{"compound": "Ga3Hf2Ir3Mg3Ti", "space_group": "Imm2, orthorhombic", "system": "+1.2% isotropic strain within the (001) plane", "method": "DFT (r2SCAN)", "lowest zone-center optical phonon frequency (negative if imaginary) [cm-1]": 62.86, "orientationally averaged electronic relative permittivity εr,∞": 18.18, "directionally averaged long-wavelength refractive index": 4.263}
{"compound": "beta-Fe2O3", "expt.": "Fe2O3 (R-3c): volume = 10.06 Å³/atom (diffraction)", "method": "DFT (r2SCAN)", "V/N [Å^3/atom]": 10.3}
{"compound": "BiLa4PTe2", "space_group": "P2/m, monoclinic", "method": "r2SCAN+rVV10", "centre of gravity of the occupied Bi 6p states with respect to the Fermi energy [eV]": -2.26, "n(P 3p) per atom summed over filled states": 3.8, "centre of gravity of the occupied P 3p states with respect to the Fermi energy [eV]": -2.67, "n(Te 5s) per atom summed over filled states": 1.6, "centre of gravity of the occupied Te 5s states with respect to the Fermi energy [eV]": -11.90, "n(Te 5p) per atom summed over filled states": 4.4}
{"compound": "LiO3Ta", "space_group": "Cmcm, orthorhombic", "method": "DFT (r2SCAN)", "hole mass parallel to the c-axis [m0]": 1.8, "hole eff. mass (b direction) [m0]": 1.8, "m*h,a [m0]": 6.4}